Computed values

ScN in P-6m2; vdW-DF2; cell volume per atom: 12.4 Å3/atom; vs experimental value: ScN (Fm-3m): volume = 10.94 Å³/atom (diffraction)
SnSi2O5 in C2; r2SCAN+rVV10; cell volume per atom: 13.6 Å3/atom